DFT results

Task: estimate the DFT-LDA result for Sr2AuN (R-3m).
Answer: volume 22.3 Å³ per atom
When Sr2AuN (Cmcm) is measured, the volume is 23.61 Å³/atom (diffraction).

Task: estimate the r2SCAN shifted to the HSE06 gap result for MgTi4(PO4)6 (R-3).
Answer: refractive index at 589 nm (across c) 1.87 and refractive index at 589 nm (along c) 1.85